Simulation summary

Compound & Space group & Case & Method & Remark & Theoretical VBM–CBM gap [eV] & measured \\
\hline
orthorhombic perovskite CsSrCl$_{3}$ & - & - & HSE06 hybrid DFT & - & 6.77 & - \\
rhombohedral ScInN$_{2}$ & R$\bar{3}$m, No. 166 & +1.8% shear deformation between [0001] and [1$\bar{1}$00] & DFT (PBE) & - & 1.85 & - \\
orthorhombic InAl$_{2}$As$_{3}$ & Imm2, No. 44 & - & DFT (PBEsol) & - & 1.03 & - \\
NbW2 & P-3m1 & - & DFT (PBE) & - & 0.00 & - \\
TiSi & Cmmm & +2.25% shear strain between [010] and [001] & DFT-LDA & - & 0.00 & unstrained TiSi (Pnma): band gap = 0 eV (metallic, no gap) \\
trigonal Th$_{2}$N$_{2}$S & P$\bar{3}$m1, No. 164 & - & HSE06 hybrid DFT & - & 2.42 & - \\
cubic CsAu & Pm$\bar{3}$m, No. 221 & (001) in-plane biaxial strain of +0.5% & PBEsol+D3 & - & 0.64 & unstrained CsAu (CsCl type, Pm-3m): optical gap = 2.6 eV (298 K) \\
cubic TlLi$_{2}$Sb & Fm$\bar{3}$m, No. 225 & - & r2SCAN meta-GGA & - & 0.54 & - \\
tetragonal Rb$_{2}$NaAuO$_{2}$ & I4/mmm, No. 139 & - & r2SCAN meta-GGA & - & 1.52 & - \\
antifluorite Na$_{2}$Se & - & - & HSE06@PBE & - & 2.93 & - \\
orthorhombic PON & Pna2$_{1}$, No. 33 & - & r2SCAN meta-GGA & - & 5.78 & - \\
PbCeV2O8 & I-4m2, no. 119 & - & HSE06 hybrid DFT & - & 1.70 & - \\
trigonal CsAsTeO$_{6}$ & P312, No. 149 & - & HSE06 hybrid DFT & - & 4.79 & - \\
CsRbHfO3 & Cmcm, no. 63 & - & HSE06 hybrid DFT & - & 4.93 & - \\
6H-SiC & P63mc & +0.8% uniaxial strain along [0001] & GFN1-xTB (tight binding) & - & 2.25 & unstrained SiC (6H, P63mc): band gap = 3.0 eV (300 K) \\
cubic SrF$_{2}$ & Fm$\bar{3}$m, No. 225 & external pressure of 6 GPa & GW (G0W0@PBE) & - & 10.58 & - \\
hexagonal KTlTe$_{2}$ & P$\bar{6}$m2, No. 187 & - & HSE06 hybrid DFT & - & 0.71 & - \\
tetragonal MgNi$_{2}$C & P4/mmm, No. 123 & - & r2SCAN meta-GGA & - & 0.00 & - \\
monoclinic V$_{2}$O$_{5}$ & C2, No. 5 & - & r2SCAN meta-GGA & - & 1.57 & V2O5 (Pmmn): optical gap = 2.31 eV (powder, diffuse reflectance) \\
tetragonal TaVN$_{2}$ & P4/mmm, No. 123 & - & TPSS & not the ground state; doubtful & 0.00 & - \\
trigonal CaCd$_{2}$As$_{2}$ & P$\bar{3}$m1, No. 164 & at the lattice parameters of CaCd$_{2}$P$_{2}$ & DFT (PBEsol) & - & 0.47 & - \\
monoclinic Tl$_{4}$(OCN)Cl$_{3}$ & Cm, No. 8 & - & r2SCAN meta-GGA & - & 3.10 & - \\
cubic CaO$_{2}$ & Pa$\bar{3}$, No. 205 & - & DD-r2SCANH & - & 7.76 & - \\
rock-salt NaCl & Fm$\bar{3}$m, No. 225 & (001) in-plane biaxial strain of +1.5% & HSE06 hybrid DFT & - & 6.50 & unstrained NaCl (Fm-3m): band gap = 8.75 eV \\